Simulation summary

formula & space group & case & functional & remark & result & experiment \\
\hline
triclinic perovskite bismuth nickelate & - & T = 600 K & r2SCAN+U & - & wavenumber below which modes carry 50% of the heat in a polycrystal with 100 nm grains 50 cm^-1; wavenumber below which modes carry 90% of the heat in a polycrystal with 100 nm grains 229 cm^-1 & - \\
trigonal Ba$_3$Bi$_2$ & #164 & - & r2SCAN+rVV10 & - & K/μ 2.14; longitudinal acoustic velocity 2.68 km s⁻¹; sound velocity v$_T$ (shear mode) 1.44 km s⁻¹; Debye velocity 1.61 km s⁻¹; Θ$_D$ 134 K; glass limit of κ$_{lat}$ 0.24 W/m-K & - \\
tetragonal CaCrMnP$_2$ & #119 & - & optB86b-vdW & doubtful: it includes the strain energy of another functional's geometry & E$_f$ -0.7 eV per atom & - \\
monoclinic Ba$_2$LaSbO$_6$ & #12 & - & DFT-r2SCAN & - & average QTAIM atomic volume of Ba 23.8 Å³; average QTAIM atomic volume of La 17.5 Å³; average QTAIM atomic volume of Sb 8.9 Å³; average QTAIM atomic volume of O 14.6 Å³ & - \\
Ag2Ga2TeS3 & C2 & Ag vacancy & DFT-HSE06 & further charges may be stable & acceptor level (0/-) above E$_v$ 0.10 eV; acceptor level (0/-) below E$_c$ 1.81 eV & - \\
monoclinic Y$_4$CoPtPd & #10 & - & SevenNet-l3i5 (machine-learned potential) & without LO-TO splitting & maximum zone-center phonon frequency (no LO-TO splitting) 177 cm^-1 & - \\
Ca2GaIrO6 & P21/c & - & DFT-r2SCAN & - & E$_f$ -2.2 eV per atom & - \\
CaSnN2 & R-3m & holes & HSE06 + spin-orbit coupling & - & Seebeck coefficient at 900 K and a carrier concentration of 1e+18 cm⁻³ 822 μV K⁻¹; Seebeck coefficient at 900 K and a carrier concentration of 1e+19 cm⁻³ 624 μV K⁻¹; Seebeck coefficient at 900 K and a carrier concentration of 1e+20 cm⁻³ 426 μV K⁻¹; Seebeck coefficient at 900 K and a carrier concentration of 1e+21 cm⁻³ 234 μV K⁻¹ & - \\
orthorhombic TlZnRuF$_6$ & #74 & - & DFT-HSE06 & - & calculated E$_g$^dir 2.61 eV & - \\
terbium iron garnet (Tb$_3$Fe$_5$O$_{12}$) & - & - & DFT-r2SCAN & - & shear modulus of a randomly oriented polycrystal 76.2 GPa; isotropic modulus of elasticity E 199 GPa; isotropic Poisson ratio ν 0.303; elastic constant C$_{11}$ 272 GPa; elastic constant C$_{12}$ 116 GPa; elastic constant C$_{13}$ 116 GPa & - \\
monoclinic RhSi$_3$P$_3$ & #4 & - & DFT-r2SCAN & - & largest linear electro-optic coefficient 0.94 pm/V; (n³r)_max 53.7 pm/V; highest n³r normalized by the relative permittivity in the field direction 2.98 pm/V & - \\
Mg2AgAu3 & C2/m & - & DFT-r2SCAN & - & average volume per atom 18 Å³/atom & - \\
RbAuS3 & C2/c & - & strained cells' stresses (r2SCAN+rVV10) & - & longitudinal modulus used as AMSET input 27 GPa & - \\
Fe2NiPb & F-43m & - & r2SCAN+rVV10 & - & E$_f$ 0.3 eV per atom & - \\
ZrPo & P63/mmc & (10-10) surface, 13.0 Å film & BLYP & doubtful: it includes the strain energy of another functional's geometry & surface energy γ -0.2 J m-2 & - \\
hexagonal La$_3$Se$_5$ & #193 & - & r2SCAN+rVV10 & - & daylight transmittance of a 10 nm film 74 %; spectral extent of optical hyperbolicity 1.27 eV; average interband ε₂ between 800 and 2500 nm 0.08 & - \\
monoclinic Na$_2$V$_6$O$_{15}$ & #11 & - & r2SCAN+U & - & E$_f$ -2.4 eV per atom & - \\
MnV3O9 & C2/c & - & r2SCAN+U & - & ΔE$_{hull}$ 10 meV/atom; density 2.99 g cm⁻³ & - \\
quadruple perovskite CeCu3Mn4O12 & - & - & r2SCAN+U & - & highest O NQR frequency 1.10 MHz & - \\
tetragonal strontium molybdate & - & biaxially strained by +1.5% in the (100) plane & DFT-HSE06 & - & calculated energy band gap 5.2 eV & - \\
monoclinic Bi$_6$HfO$_8$(PO$_4$)$_2$ & #5 & - & r2SCAN shifted to the HSE06 gap & - & long-wavelength index of refraction 2.12; clamped-ion dielectric permittivity ε(∞) 4.51; n at 589 nm 2.18; long-wavelength refractive-index anisotropy 0.076; Δn at 589 nm 0.084; Abbe value 28 & - \\
trigonal zinc(II) oxide & #156 & biaxially strained by -1.2% in the (0001) plane & DFT-PBEsol & - & average volume per atom 12 Å³/atom & unstrained ZnO (P63mc): volume 11.90 Å³/atom (293 K, diffraction) \\
Pmmn Cu3Sn(100) on Fm-3m Ba2MgWO6(111) & - & - & r2SCAN+rVV10 & - & closest atomic contact across the interface 2.05 Å; potential step due to the interface dipole 2.79 eV & - \\
monoclinic Ca$_{16}$Mg$_{12}$Ga & #8 & - & DFT-r2SCAN & - & product of resistivity and electron mean free path along the least favourable axis 37.2 ×10⁻¹⁶ Ω m² & - \\